Crystal	Space group	Case	Theory	Remark	Result	experimental value
magnesium nickel rhodium phosphide Mg2NiRhP2	Ibam, orthorhombic	-	DFT-r2SCAN	-	mean Mg Bader volume 5.8 Å^3; mean Ni Bader volume 11.9 Å^3; mean Rh Bader volume 17.4 Å^3; mean P Bader volume 23.9 Å^3	-
chromium tin fluoride CrSn2F6	P-1, triclinic	-	r2SCAN+U+rVV10	-	E_above_hull 110 meV atom⁻¹; density 4.84 g/cm^3; formation energy per atom including spin-orbit coupling -2.449 eV atom⁻¹	-
potassium thallium indium bromide K2TlInBr4	P2/m, monoclinic	-	r2SCAN+rVV10 shifted to the HSE06 gap	-	refractive index n_b at 589 nm 1.98; refractive index n_a at 589 nm 1.98; index of refraction at 589 nm for light polarized perpendicular to the ab-plane 2.00	-
HfO2	-	S migration by the vacancy mechanism, polar orthorhombic, on O's site, paired with a vacancy of O, charge +2	DFT-r2SCAN	this method missed its lab check	migration barrier along [0 0 1] 1.59 eV	-
potassium silver vanadium sulfide K2AgVS4	Fddd, orthorhombic	-	B3LYP	-	computed minimum direct energy gap 2.85 eV	-
Hf2CH2	P-3m1, trigonal	-	DFT-r2SCAN	-	density 12.13 g/cm^3; decomposition energy (negative if stable) -137 meV atom⁻¹; cohesive energy 5.89 eV atom⁻¹; density of states at the Fermi level 0.11 per eV per atom	-
AgInP2O7	P21/c	-	DFT-r2SCAN	-	m_e* (DOS) 0.46 m_e; conduction band effective density of states N_c at 300 K 7.9e+18 per cm³; energy offset of the second conduction band from the first 1.63 eV; valence-band hole effective mass 11 m_e; hole DOS effective mass 9.5 m_e; VB effective density of states at 300 K 7.3e+20 per cm³	-
amorphous Sc0.7Er0.3O1.5 on GaN	-	-	r2SCAN with hybrid band edges	a learned potential made the glass; 4f levels left out	valence band offset (barrier for holes from GaN into Sc0.7Er0.3O1.5) 1.058 eV	-
NbRuFeIn	F-43m	-	vdW-DF3-opt2	-	average volume per atom 15 Å³ per atom	-
Pt3SeS3Te2	P3m1, trigonal	Li_i (q = 0) defect, 36-atom supercell	DFT-r2SCAN	-	N(E) within ~0.4 eV of E_F 0.300 states/eV per atom	-
La-Zn-Al compound La11Zn4Al9	Cmmm, orthorhombic	-	DFT-r2SCAN	-	V_zz at the Zn nucleus 3.28 ×10²¹ V/m²; η_Q(Zn) 0.83; magnitude of the Zn quadrupole coupling constant 9.68 MHz; highest Zn NQR frequency 2.63 MHz	-
Ta-Rh-Ir compound Ta5RhIr4	P4/mmm, tetragonal	-	DFT-r2SCAN	metallic, and in good metals electrons carry most of the heat	Pugh's ratio B/G 2.63; P-wave velocity V_P 4.82 km/s; transverse sound velocity 2.42 km/s; average sound velocity 2.71 km/s; Θ_D 322 K; minimum lattice thermal conductivity 0.85 W/(m K)	-
CuGa3P2Se2	P-4m2	electrons	r2SCAN + spin-orbit coupling	The undoped crystal's own electrons and holes change the coefficient by 10 μV/K or more up to 10¹⁸ per cm³ at 900 K, and the second set's often at heavier doping and lower temperature too. Those values hang on the gap, and on giving electrons and holes the same relaxation time. r2SCAN usually makes a gap too narrow. HSE06 gives these bands a gap of 1.53 eV	peak thermoelectric power factor per relaxation time at 300 K for a thermopower magnitude of 100 μV/K or more 4.9 ×10¹⁰ W/(m K² s); peak thermoelectric power factor per relaxation time at 600 K for a thermopower magnitude of 100 μV/K or more 22 ×10¹⁰ W/(m K² s)	-
Sr2Cr2OSe2F2	I4/mmm, tetragonal	-	DFT-r2SCAN	-	m_e* (DOS) 1.6 m_e; conduction band effective density of states N_c at 300 K 5.1e+19 per cm³; energy of the next same-spin conduction band above the lowest conduction band 1.25 eV; valence-band hole effective mass 1.2 m_e; hole DOS effective mass 4.3 m_e; VB effective density of states at 300 K 2.2e+20 per cm³	-
MnFe6CoRhPt	P4mm	(110) surface	DFT-r2SCAN	-	work function φ 4.7 eV	-
gold gallium tin antimonide Au4GaSn2Sb	P2/m, monoclinic	-	DFT-r2SCAN	-	R at λ = 450 nm 81 %; R at λ = 550 nm 80 %; R at λ = 633 nm 78 %; R at λ = 650 nm 78 %	-
iron palladium antimonide FePd9Sb2	P4/mmm, tetragonal	-	DFT-r2SCAN	-	size of the spin moment per iron atom with spin-orbit interaction included 3.63 μB; total spin magnetic moment with spin-orbit coupling 4.45 μB per formula unit	-
cesium cadmium tin selenide Cs2CdSnSe4	C2/c, monoclinic	temperature: 300, mass of: Cs, mass: 39.1	Boltzmann equation in r2SCAN+rVV10, with Cs's mass set to 39.1	-	coherence fraction κ_C/(κ_P + κ_C) at 300 K from r2SCAN BTE calculations with one element's mass modified 48.69 %; four-phonon scattering fraction for heat-carrying modes at 300 K from the Boltzmann transport equation with r2SCAN and an altered atomic mass for one element 27.1 %; κ-weighted median phonon MFP at 300 K with mass substitution on one element (Boltzmann transport, r2SCAN meta-GGA) 13.8 nm; lattice thermal conductivity along the a axis at 300 K from the Boltzmann transport equation in r2SCAN with the atomic mass of one element changed 0.35 W/(m K); κ_l,b (300 K, BTE, r2SCAN, mass substitution on one element) 0.34 W/(m K); c-axis lattice thermal conductivity at 300 K from the Boltzmann transport equation in r2SCAN with the atomic mass of one element altered 0.23 W/(m K)	-
Zr-Ag-Au compound ZrAgAu	P21/m, monoclinic	-	DFT-r2SCAN	-	mean-field ordering temperature 220 K; Curie-Weiss temperature θ_CW 186 K	-
LaAg3Al2	P6/mmm	-	GAM	-	average volume per atom 21 Å³ per atom	volume = 20.21 Å³/atom (diffraction)
AgP15	P-1	P vacancy, site 2i at 0.37 0.55 0.63	r2SCAN+rVV10 with HSE06 band edges	further charges may be stable	emission linewidth at 300 K for hole capture by the -1 charge state 0.23 eV	-
Ga2AlP2As	I-4m2	at 1 GPa	TASK	-	computed VBM–CBM gap 2.3 eV	-
HfZr3Pb2As2	P-3m1	P-3m1 order with 17% unlike pairs	PET-OMat-S (machine-learned potential)	-	ΔE_f -0.6 eV atom⁻¹	-
hafnium zirconium antimonide HfZr3Sb4	R3, rhombohedral	-	DFT-r2SCAN	-	ΔE_f -0.8 eV atom⁻¹	-